With r²SCAN+rVV10, we obtain for Sc₂SiS (space group I4₁/amd, tetragonal) a shear modulus of 59 GPa and a Young's modulus of 146 GPa.
Calculations on MnSbO₄ (space group Cmmm, orthorhombic) with r²SCAN+U yield a shear modulus of 82.7 GPa, a Young's modulus of 212 GPa, a Poisson ratio of 0.28, a density of 5.85 g/cm³, a hydrostatic bulk modulus of 141 GPa and a universal anisotropy index of 2.9.
Calculations on La₂ScAl₃ (space group R3̄m, rhombohedral) with r2SCAN yield a shear modulus of 45.8 GPa, a Young's modulus of 110 GPa, a Poisson ratio of 0.20, a density of 4.58 g/cm³, a hydrostatic bulk modulus of 59.7 GPa and a universal anisotropy index of 0.14.
With r2SCAN, we obtain for UZr2C3 (space group Immm) a shear modulus of 134 GPa and a Young's modulus of 336 GPa.
Calculations on Sm₇Rh₃ (space group P6₃mc, hexagonal) with r2SCAN yield a shear modulus of 19.8 GPa, a Young's modulus of 52.8 GPa, a Poisson ratio of 0.33, a density of 8.36 g/cm³, a hydrostatic bulk modulus of 52.8 GPa and a universal anisotropy index of 0.15.
With r2SCAN, we obtain for V₃Ru (space group Immm, orthorhombic) a shear modulus of 98.0 GPa, a Young's modulus of 259 GPa, a Poisson ratio of 0.32, a density of 8.01 g/cm³, a hydrostatic bulk modulus of 239 GPa and a universal anisotropy index of 0.41.
Calculations on Co₂Te₃O₈ (space group C2/c, monoclinic) with r2SCAN yield a shear modulus of 29 GPa and a Young's modulus of 74 GPa.
Calculations on Sr₂PtSb₂ (space group Cmc2₁, orthorhombic) with r2SCAN yield a shear modulus of 18 GPa and a Young's modulus of 49 GPa.
Calculations on Nb₂MnRu (space group P4/mmm, tetragonal) with r2SCAN yield a shear modulus of 86.9 GPa, a Young's modulus of 233 GPa, a Poisson ratio of 0.34, a density of 9.48 g/cm³, a hydrostatic bulk modulus of 243 GPa and a universal anisotropy index of 0.17.
With r2SCAN, we obtain for V₃WRu₂ (space group P4/mmm, tetragonal) a shear modulus of 113 GPa, a Young's modulus of 298 GPa, a Poisson ratio of 0.31, a density of 10.9 g/cm³, a hydrostatic bulk modulus of 262 GPa and a universal anisotropy index of 0.07.
With r²SCAN+rVV10, we obtain for Au₂S (gold(I) sulfide) (space group P4/nmm, tetragonal) a shear modulus of 12.9 GPa, a Young's modulus of 34.5 GPa, a Poisson ratio of 0.34, a density of 10.5 g/cm³, a hydrostatic bulk modulus of 29.9 GPa and a universal anisotropy index of 7.7. In experiments on Au2S (cubic cuprite-type, Pn-3m), the bulk modulus is 16.4 GPa (powder, 300 K, diamond-anvil cell synchrotron XRD). In experiments on Au2S (cubic, Pn-3m), the density is 11 g/cm³ (298 K).
With r²SCAN+U, we obtain for Cs₃MnF₇ (space group P4/mbm, tetragonal) a shear modulus of 11.0 GPa, a Young's modulus of 29.1 GPa, a Poisson ratio of 0.32, a density of 4.49 g/cm³, a hydrostatic bulk modulus of 26.1 GPa and a universal anisotropy index of 1.9.
With r2SCAN, we obtain for La₄Se₄I (space group I4/m, tetragonal) a shear modulus of 25 GPa and a Young's modulus of 64 GPa.
With r2SCAN, we obtain for SrCa₂V₂O₈ (space group R3̄, rhombohedral) a shear modulus of 42.8 GPa, a Young's modulus of 112 GPa, a Poisson ratio of 0.31, a density of 3.89 g/cm³, a hydrostatic bulk modulus of 98.0 GPa and a universal anisotropy index of 0.77.
Calculations on Zr₄PdC₂ (space group Cmcm, orthorhombic) with r2SCAN yield a shear modulus of 90.1 GPa, a Young's modulus of 229 GPa, a Poisson ratio of 0.27, a density of 7.14 g/cm³, a hydrostatic bulk modulus of 168 GPa and a universal anisotropy index of 0.08.
With r2SCAN, we obtain for Ta₃Te₂ (space group I4/mmm, tetragonal) a shear modulus of 26 GPa and a Young's modulus of 66 GPa.
With r2SCAN, we obtain for Dy₂O₃ (dysprosia) (space group Ia3̄, cubic) a shear modulus of 67.5 GPa, a Young's modulus of 177 GPa, a Poisson ratio of 0.31, a density of 8.33 g/cm³, a hydrostatic bulk modulus of 156 GPa and a universal anisotropy index of 0.11. Experimentally, Dy2O3 (Ia-3) has a shear modulus of 64.4 GPa (Mn2O3 type, polycrystal, 298 K, resonance), a Young's modulus of 170.5 GPa (ceramic, pore-free), a Poisson's ratio of 0.313 (Mn2O3 type, polycrystal, 298 K, resonance), a density of 8.157 g/cm³ (cubic) and a bulk modulus of 144 GPa (powder, sonic resonance).
With r2SCAN, we obtain for LiAlMo₂O₈ (lithium aluminum molybdate) (space group P1̄, triclinic) a shear modulus of 39.4 GPa, a Young's modulus of 99.8 GPa, a Poisson ratio of 0.27, a density of 3.92 g/cm³, a hydrostatic bulk modulus of 60.3 GPa and a universal anisotropy index of 1.5. In the lab, it shows a density of 3.9 g/cm³ (single crystal).
With r2SCAN, we obtain for KLiAl₂Si₂ (space group P4/nmm, tetragonal) a shear modulus of 20 GPa and a Young's modulus of 49 GPa.
With r²SCAN+U, we obtain for Ni₂InSbO₆ (space group R3, rhombohedral) a shear modulus of 83.6 GPa, a Young's modulus of 218 GPa, a Poisson ratio of 0.30, a density of 6.73 g/cm³, a hydrostatic bulk modulus of 185 GPa and a universal anisotropy index of 0.03.
Calculations on Sc₄MgIr₂Zn (space group R3̄m, rhombohedral) with r2SCAN yield a shear modulus of 40.1 GPa, a Young's modulus of 108 GPa, a Poisson ratio of 0.35, a density of 7.57 g/cm³, a hydrostatic bulk modulus of 117 GPa and a universal anisotropy index of 0.23.
Calculations on Zr₆AuIn (space group Pm3̄, cubic) with r2SCAN yield a shear modulus of 58.8 GPa, a Young's modulus of 150 GPa, a Poisson ratio of 0.28, a density of 8.28 g/cm³, a hydrostatic bulk modulus of 112 GPa and a universal anisotropy index of 0.34.
With r²SCAN+rVV10, we obtain for MgAgBi (space group F-43m) a shear modulus of 18.7 GPa, a Young's modulus of 50.9 GPa, a Poisson ratio of 0.36, a density of 7.73 g/cm³, a hydrostatic bulk modulus of 60.7 GPa and a universal anisotropy index of 1.3.
With r2SCAN, we obtain for Sc₂NiGeSi (space group C2/m, monoclinic) a shear modulus of 72.4 GPa, a Young's modulus of 181 GPa, a Poisson ratio of 0.25, a density of 5.03 g/cm³, a hydrostatic bulk modulus of 120 GPa and a universal anisotropy index of 0.08.